Calculated properties

compound, symmetry, case, theory, result, experiment
Li2NiMnTi2O8, C2/m, -, HSE, sizes of the largest moments within atomic spheres (Mn) 2.66 μB; sizes of the largest moments within atomic spheres (Ni) 1.68 μB, -
TiTaSn4, I4/mcm, -, r²SCAN, plasma frequency 3.59 eV; rms Fermi velocity 4.10 ×10⁵ m/s; resistivity times mean free path 17.4 ×10⁻¹⁶ Ω m²; lowest plasma frequency 3.22 eV; highest plasma frequency 4.23 eV; resistivity times mean free path along best axis 13.3 ×10⁻¹⁶ Ω m², -
EuAu, #62, -, r²SCAN, plasma frequency 3.20 eV; rms Fermi velocity 3.91 ×10⁵ m/s; resistivity times mean free path 20.8 ×10⁻¹⁶ Ω m²; lowest plasma frequency 2.97 eV; highest plasma frequency 3.37 eV; resistivity times mean free path along best axis 19.0 ×10⁻¹⁶ Ω m², -
Rb2ThF6, #189, "La at the Th position (LaTh), under the most favorable growth conditions for the defect", r2SCAN with HSE06 band edges, formation energy with Fermi level at valence band top (charge 0) 1.39 eV; formation energy with Fermi level at valence band top (charge -1) 2.82 eV, -
chalcopyrite AgGaSe2, I-42d, -, GGA-PBEsol, volume 24.3 Å³/atom, volume 24.26 Å³/atom (diffraction)
MnAu4Zn3, I4/mmm, -, r²SCAN, bulk modulus 131 GPa, -
Pd5AuAl6, #10, "(001) face, film thickness 6.5 Å", r²SCAN, mean distance to the nearest neighbour 2.601 Å; distance between the film's outermost nuclei 4.484 Å; shortest distance between two atoms 2.534 Å, -
K2Gd4Cu4S9, #12, -, HSE, computed band gap 1.73 eV, -